- RhCuAl (space group No. 216): LDA (remark: without LO-TO splitting) maximum zone-center phonon frequency (no LO-TO splitting) 292 cm⁻¹
- hcp Cd (space group P63/mmc): PBEsol (remark: doubtful; without LO-TO splitting) maximum zone-center phonon frequency (no LO-TO splitting) 94 cm⁻¹
- pyrite-type MgTe2 (space group Pa-3): PBEsol (remark: without LO-TO splitting) maximum zone-center phonon frequency (no LO-TO splitting) 227 cm⁻¹
- TaMoN (space group R3m): PET-OMat-S (machine-learned potential) (remark: without LO-TO splitting) maximum zone-center phonon frequency (no LO-TO splitting) 588 cm⁻¹
- ZnSc2O4 (space group Fd-3m): r2SCAN (remark: without LO-TO splitting) maximum zone-center phonon frequency (no LO-TO splitting) 633 cm⁻¹
- MnRuP2 (space group Pmn21): MACE-MPA-0 (machine-learned potential) (remark: without LO-TO splitting) maximum zone-center phonon frequency (no LO-TO splitting) 379 cm⁻¹
- cadmium dichloride (space group No. 166): PET-MAD-S 1.6+D3(BJ) (machine-learned potential) (remark: without LO-TO splitting) maximum zone-center phonon frequency (no LO-TO splitting) 235 cm⁻¹
- Bi2(IO3)3(IO4) (space group No. 19): r2SCAN (remark: without LO-TO splitting) maximum zone-center phonon frequency (no LO-TO splitting) 813 cm⁻¹
- anhydrous magnesium sulfate (space group No. 82): PBEsol (remark: without LO-TO splitting) maximum zone-center phonon frequency (no LO-TO splitting) 1111 cm⁻¹; vs expt.: MgSO4 (Pnma): highest zone-centre phonon = 1256 cm⁻¹ (powder, Raman spectroscopy)
- BiB3S6 (space group No. 146): r2SCAN+rVV10 (remark: without LO-TO splitting) maximum zone-center phonon frequency (no LO-TO splitting) 968 cm⁻¹
- PbLaO2Cl (space group No. 11): r2SCAN (remark: without LO-TO splitting) maximum zone-center phonon frequency (no LO-TO splitting) 458 cm⁻¹
- CsCl-type ruthenium monoaluminide, [110]–[001] shear strain: +1.5%: PBEsol (remark: without LO-TO splitting) maximum zone-center phonon frequency (no LO-TO splitting) 332 cm⁻¹
- Cd2AuSn (space group No. 216): PBEsol (remark: without LO-TO splitting) maximum zone-center phonon frequency (no LO-TO splitting) 98 cm⁻¹
- Pt3PdSi4 (space group Pm): SevenNet-0 (machine-learned potential) (remark: without LO-TO splitting) maximum zone-center phonon frequency (no LO-TO splitting) 333 cm⁻¹
- TaVN2 (space group No. 25): PET-OMat-S (machine-learned potential) (remark: without LO-TO splitting) maximum zone-center phonon frequency (no LO-TO splitting) 622 cm⁻¹
- elpasolite K2NaScF6 (space group No. 225): r2SCAN (remark: without LO-TO splitting) maximum zone-center phonon frequency (no LO-TO splitting) 540 cm⁻¹
- wurtzite magnesium selenide: PET-OMAD-S (machine-learned potential) (remark: without LO-TO splitting) maximum zone-center phonon frequency (no LO-TO splitting) 285 cm⁻¹
- B2NP (space group P3m1), at 3 GPa: PBEsol (remark: without LO-TO splitting) maximum zone-center phonon frequency (no LO-TO splitting) 974 cm⁻¹
- dolomite-type SrB2SnO6: PBEsol (remark: without LO-TO splitting) maximum zone-center phonon frequency (no LO-TO splitting) 1221 cm⁻¹
- AgMgPdSn (space group F-43m): PET-OMAD-S (machine-learned potential) (remark: without LO-TO splitting) maximum zone-center phonon frequency (no LO-TO splitting) 222 cm⁻¹
- NaHgSe (space group C2/m): r2SCAN (remark: without LO-TO splitting) maximum zone-center phonon frequency (no LO-TO splitting) 230 cm⁻¹
- theta-Al2Cu (space group No. 140), 3 GPa: PET-OMAD-S (machine-learned potential) (remark: without LO-TO splitting) maximum zone-center phonon frequency (no LO-TO splitting) 338 cm⁻¹
- B1 lanthanum monoselenide: PET-OMat-S (machine-learned potential) (remark: without LO-TO splitting) maximum zone-center phonon frequency (no LO-TO splitting) 175 cm⁻¹
- K2NbSbO6 (space group No. 225): r2SCAN (remark: without LO-TO splitting) maximum zone-center phonon frequency (no LO-TO splitting) 864 cm⁻¹
- AlB2-type TiB2 (space group P6/mmm), -1% biaxial strain in the (0001) plane: PET-OMat-S (machine-learned potential) (remark: without LO-TO splitting) maximum zone-center phonon frequency (no LO-TO splitting) 923 cm⁻¹
- InBN2 (space group P-4m2), -2% biaxial strain in the (001) plane: PBEsol (remark: without LO-TO splitting) maximum zone-center phonon frequency (no LO-TO splitting) 906 cm⁻¹
- BaPbNb2O6 (space group No. 99): MACE-MPA-0 (machine-learned potential) (remark: without LO-TO splitting) maximum zone-center phonon frequency (no LO-TO splitting) 517 cm⁻¹
- CuWMoAl (space group No. 216): SevenNet-l3i5 (machine-learned potential) (remark: without LO-TO splitting) maximum zone-center phonon frequency (no LO-TO splitting) 257 cm⁻¹
- MoSiC2 (space group No. 115): MACE-MPA-0 (machine-learned potential) (remark: without LO-TO splitting) maximum zone-center phonon frequency (no LO-TO splitting) 706 cm⁻¹
- rock-salt lithium hydride: PET-OMAD-S (machine-learned potential) (remark: without LO-TO splitting) maximum zone-center phonon frequency (no LO-TO splitting) 541 cm⁻¹; vs expt.: highest zone-centre phonon = 592 cm⁻¹ (zone-centre TO phonon)
- rock-salt titanium(IV) carbide, 3 GPa: PET-OMAD-S (machine-learned potential) (remark: without LO-TO splitting) maximum zone-center phonon frequency (no LO-TO splitting) 525 cm⁻¹
- β-cristobalite silicon(IV) oxide (space group No. 122), 2 GPa: PBEsol (remark: without LO-TO splitting) maximum zone-center phonon frequency (no LO-TO splitting) 1081 cm⁻¹; vs expt.: SiO2 (P42/mnm) at ambient pressure: highest zone-centre phonon = 966.2 cm⁻¹ (Raman)